Calculated properties

Formula & Space group & Functional & Lowest optical phonon at the zone centre (negative if imaginary) [cm⁻¹] & Mean linear thermal expansion coefficient at 300 K [10⁻⁶/K] & Mean Grüneisen parameter at 300 K & Heat capacity at constant pressure at 300 K [J/(mol K)] & Entropy at 298.15 K [J/(mol K)] & expt. \\
\hline
hcp Hf & #194 & PBEsol & 79.79 & 6.389 & 1.145 & 25.18 & 44.94 & linear thermal expansion coefficient = 5.9 10⁻⁶/K (polycrystal, 298 K, CRC Handbook value), Grüneisen parameter = 1, heat capacity = 25.3 J/(mol K) (273 K), standard entropy = 43.56 J/(mol K) (hcp, 298.15 K) \\
h-TiAl2 & - & PBEsol & 220.6 & 10.10 & 1.471 & 67.38 & 67.08 & - \\